First-principles data

intermetallic Co5Ir2 (space group C2/m, monoclinic) by r2SCAN + SOC => total spin magnetisation (μ₀M_spin) 1.59 T
wurtzite-derived Zn2PN3 by hybrid DFT (HSE06) => E_form -0.47 eV per atom
CuZnGaSe3 (copper zinc gallium selenide) (space group Cm, monoclinic), point defect Zn_Ga by r2SCAN with HSE06 band edges (remark: further charges may be stable) => no. of unpaired electrons for defect charge 0 1, no. of unpaired electrons for defect charge -1 0.00
spinel tricobalt tetroxide by vdW-DF3-opt2 => a 8.045 Å; vs experiment: a = 8.084 Å (cubic)
CaLaPS (space group R3m, rhombohedral) by r2SCAN+rVV10 => root-mean-square displacement of calcium along the c axis at 298 K 0.087 Å, r.m.s. amplitude of thermal vibration of Ca transverse to the c-axis at T = 298 K 0.094 Å, root-mean-square displacement of lanthanum along the c axis at 298 K 0.085 Å, r.m.s. amplitude of thermal vibration of La transverse to the c-axis at T = 298 K 0.077 Å, root-mean-square displacement of phosphorus along the c axis at 298 K 0.087 Å, r.m.s. amplitude of thermal vibration of P transverse to the c-axis at T = 298 K 0.082 Å
intermetallic Nb3Au (space group Pm-3n, cubic) by PET-OMat-S (machine-learned potential) => cell volume per atom 18.0 Å³/atom; vs experiment: volume = 17.66 Å³/atom (diffraction)
AlB2P2Sb (space group P3m1, trigonal) by DFT (r2SCAN) => min. optical phonon freq. at Γ (imag. as negative) 102.2 1/cm, average lattice thermal conductivity at room temperature 53.43 W/mK, lattice contribution to the thermal conductivity normal to the c axis at room temperature 61.67 W/mK, lattice thermal conductivity parallel to c (300 K) 36.94 W/mK, Tr(κL)/3 at room temperature with zero isotopic mass variance 55.58 W/mK
NaCaSn3GeAs4 (space group R3m) by r2SCAN+rVV10 => net magnetic moment μ 0.00 Bohr magnetons per atom
intermetallic NbMo5Pt2 (space group P-4m2, tetragonal), neutral point defect V_Pt, 32-atom cell, from the pure elements by MACE-MPA-0 (machine-learned potential) => energy of formation 3.54 eV
Y2CuGe4 (space group Amm2) by DFT (r2SCAN) => theoretical bandgap 0.00 eV
GdMn4Al8 (space group I4/mmm) by DFT (r2SCAN) => magnetization 0.22 T, P(EF) -45 %
amorphous As45Se21S34 by r2SCAN+rVV10 (remark: a learned potential made the glass) => harmonic specific heat at 100 K 0.251 J/(g K), harmonic specific heat at 150 K 0.312 J/(g K), harmonic specific heat at 200 K 0.346 J/(g K), harmonic specific heat at 250 K 0.365 J/(g K), harmonic specific heat at room temperature 0.377 J/(g K), harmonic specific heat at 400 K 0.389 J/(g K)
Ba3AlHO4 (space group Pnma), at 300 K by DFT (r2SCAN) => phonon thermal conductivity (κph) 1.8 W/mK, κL (isotopically pure) 1.8 W/mK, phonon thermal conductivity for a grain size of 100 nm 1.4 W/mK, lattice thermal diffusivity 0.96 mm²/s, isochoric heat capacity Cv 1.88 MJ/(m³ K), heat-capacity-weighted relative anharmonic linewidth (% of phonon frequency) 3.9
CuGaTeSe (space group Cc, monoclinic) by hybrid DFT (HSE06) => theoretical bandgap 1.36 eV; vs experiment: CuGaTeSe (I-42d): band gap = 1.4 eV (film, optical transmittance and reflectance)
LaPdPtSi2 (lanthanum palladium platinum silicide) (space group P4/nmm, tetragonal) by DFT (r2SCAN) => 5d-projected electron count per La site in the occupied bands 2.2, EF-referenced center of mass of the occupied La 5d partial DOS -2.83 eV, 4f-projected electron count per La site in the occupied bands 0.2, EF-referenced center of mass of the occupied La 4f partial DOS -2.27 eV, 4d-projected electron count per Pd site in the occupied bands 9.2, EF-referenced center of mass of the occupied Pd 4d partial DOS -3.70 eV
HfWZr2Si4 (hafnium tungsten zirconium silicide) (space group Pmm2, orthorhombic) by DFT-LDA => density of electronic states g(E) within roughly 0.2 eV on either side of the Fermi level 0.518 states/eV per atom